DFT results

crystal & symmetry & case & functional & remark & result & experimental value \\
\hline
HfZr6Al & P4/mmm & - & DFT-r2SCAN & - & real part ε1 of the complex permittivity for 633 nm light -10; imaginary part of the dielectric constant at a wavelength of 633 nm 24 & - \\
YCuGaSi(151) surface & Cmcm, No. 63 & - & DFT-r2SCAN & - & E_surf 1.46 J/m2 & - \\
Cs2Sr2PuO6 & C2/m & - & r2SCAN+U & - & shortest Pu–O bond length 2.09 Å; shortest Sr–O bond length 2.50 Å; shortest Cs–O bond length 3.02 Å & - \\
SrPd3Se4 & Pm-3n, No. 223 & - & DFT-r2SCAN & - & bulk modulus K 84 GPa & - \\
Rb3InBr6 & P21/c, No. 14 & - & DFT-HSE06 & - & calculated smallest direct gap 4.21 eV; calculated band gap including spin-orbit coupling 4.02 eV & - \\
orthorhombic indium vanadate & - & at 10 GPa & DFT-HSE06 & doubtful: two programs disagree under PBEsol & unit cell dimension a 5.700 Å; b-axis length 7.970 Å & InVO4 (Cmcm): a = 5.758, b = 8.53, c = 6.587 Å (powder X-ray diffraction, on the paper's own axes) \\
film of La2BiO2 (103) on TiSi2 (001) [Fddd], coincidence cell 4 & - & - & r2SCAN+rVV10 & - & ideal work of separation 1.58 J/m2; d_min (film–substrate) 1.93 Å; contact potential difference V_CPD -0.0514 eV & - \\
ZrCoNi & Imma, No. 74 & - & DFT-r2SCAN & - & paramagnetic Curie temperature θp 547 K & - \\